HSE06 gives Rb2InBiI6 [R3] a V/N of 49.6 Å3/atom. r2SCAN gives cesium hexabromotungstate(V) [R-3m] ((0001) plane strained biaxially by +4.5%) a V/N of 37.7 Å3/atom. r2SCAN+rVV10 predicts that tin ditelluride [P-3m1] has a V/N of 32.2 Å3/atom. SevenNet-0 (machine-learned potential) gives LaNiCuSi2 [P4/nmm] a V/N of 16.6 Å3/atom. vdW-DF-cx gives tricopper antimonide [I4/mmm] a V/N of 14.5 Å3/atom. r2SCAN+D4 predicts that CaC2-type barium peroxide ([110] axis strained uniaxially by -1.5%) has a V/N of 16.3 Å3/atom. Measurements on unstrained BaO2 (I4/mmm) find a volume of 16.33 Å³/atom (diffraction). r2SCAN predicts that CsAuHg [P21/c] has a V/N of 35.2 Å3/atom. r2SCAN gives WPd8 [I4/mmm] a V/N of 14.9 Å3/atom. r2SCAN predicts that HgScHf2N2 [P63/mmc] has a V/N of 14.8 Å3/atom. PBEsol predicts that AlIn2Sb3 [Imm2] ([100] axis strained uniaxially by -1%) has a V/N of 25.5 Å3/atom. MACE-MPA-0 (machine-learned potential) gives V2Pt3 [Immm] a V/N of 14.6 Å3/atom. r2SCAN+D3(BJ) gives C12H12S4 [C2/m] (at a pressure of 4.5 GPa) a V/N of 9.0 Å3/atom. r2SCAN predicts that Li2Be2S3 [C2/c] has a V/N of 14.8 Å3/atom. r2SCAN predicts that Ga2Al5P7 [R3m] ([11-20] axis strained uniaxially by +2%) has a V/N of 20.6 Å3/atom. r2SCAN gives Sc4ZrNi [P4/mmm] a V/N of 21.7 Å3/atom. SevenNet-l3i5 (machine-learned potential) gives WCoGe [P63mc] a V/N of 13.7 Å3/atom. r2SCAN gives Mo2Sn2C [P63/mmc] a V/N of 17.1 Å3/atom. r2SCAN predicts that Mg36FeIr17 [P4/mmm] (spin polarisation off) has a V/N of 16.5 Å3/atom. r2SCAN predicts that NaPd6InO8 [Pm-3] has a V/N of 11.8 Å3/atom. r2SCAN gives NiPtPd4Tl2 [Cmmm] a V/N of 16.3 Å3/atom. r2SCAN predicts that Na3LiU2S6 [C2/m] has a V/N of 22.5 Å3/atom. PBEsol predicts that TiGeO4 [I-4] has a V/N of 20.7 Å3/atom. r2SCAN predicts that Ba2VN3 [Cmce] has a V/N of 18.4 Å3/atom. r2SCAN predicts that Li2PbTeO6 [Pnn2] has a V/N of 11.6 Å3/atom. rev-vdW-DF2 gives HfPtGe [P-62m] a V/N of 17.1 Å3/atom. r2SCAN gives Tb2PBr2 [P-3m1] a V/N of 28.2 Å3/atom. PBEsol gives bismuth sulfide [P-421c] a V/N of 27.4 Å3/atom. In the lab, Bi2S3 (Pnma) shows a volume of 25.36 Å³/atom (diffraction). r2SCAN+rVV10 gives Ca6NiBi2 [P-62m] a V/N of 30.4 Å3/atom. r2SCAN predicts that ZnTe2O5 [Pbcn] has a V/N of 14.7 Å3/atom. r2SCAN+rVV10 gives Y8IrS3 [P63mc] a V/N of 26.9 Å3/atom. MACE-MPA-0 (machine-learned potential) predicts that Ta3WTi2C6 [P-3m1] ([11-20] axis strained uniaxially by +1%) has a V/N of 10.8 Å3/atom. r2SCAN predicts that Sr2PtP2 [C2/m] has a V/N of 23.8 Å3/atom.